First-principles data

Formula & Functional & Coefficient of linear expansion at 300 K averaged over the three principal axes [10⁻⁶/K] & Average Grüneisen parameter at 300 K & Isobaric heat capacity at 300 K [J/(mol K)] & Entropy S at T = 298.15 K [J/(mol K)] & experimental value \\
\hline
cubic CdF$_{2}$ & GGA-PBEsol & 17.45 & 2.026 & 69.33 & 82.65 & linear thermal expansion coefficient 21.3 10⁻⁶/K (295 K, X-ray diffraction), Grüneisen parameter 2.45, heat capacity 66.99 J/(mol K) (fluorite, 295 K), standard entropy 77.4 J/(mol K) (single crystal, 298 K) \\